compound; space group; case; expt.; functional; compression modulus [GPa]
rock-salt SrO; Fm3̄m; -; bulk modulus = 91 GPa (powder, high-pressure X-ray diffraction); DFT-PBE; 85
hexagonal Os₂WTiB₂; P6̄2m; spin polarization neglected; -; DFT-r2SCAN; 329
CaCN2; R-3m; -0.75% biaxial strain in the (0001) plane; -; DFT-PBEsol; 78
Pd2Pt4Si3; I-4m2; -; -; DFT-PBE; 190
monoclinic AlPt₂NaO₆; C2; -; -; r²SCAN+rVV10; 72
Al4As3N; P-43m; -; -; DFT-PBEsol; 90
Cu; Fm-3m; at 4.5 GPa; Cu (Fm-3m) at ambient pressure: bulk modulus = 137 GPa (300 K); PET-OMAD-S (machine-learned potential); 174
TaIrCo2; P4/mmm; -; -; PET-OMAD-S (machine-learned potential); 282
nickeline (NiAs); P63/mmc; -; -; DFT-PBEsol; 154
tetragonal CrB; I41/amd; -; CrB (Cmcm): bulk modulus = 269 GPa (powder, X-ray diffraction under hydrostatic compression); PET-OMAD-S (machine-learned potential); 277
tetragonal PtRuHfSi₂; I4̄m2; -; -; DFT-PBEsol; 214
rhombohedral Ba₂PI; R3̄m; -; -; PET-OMat-S+D3(BJ) (machine-learned potential); 27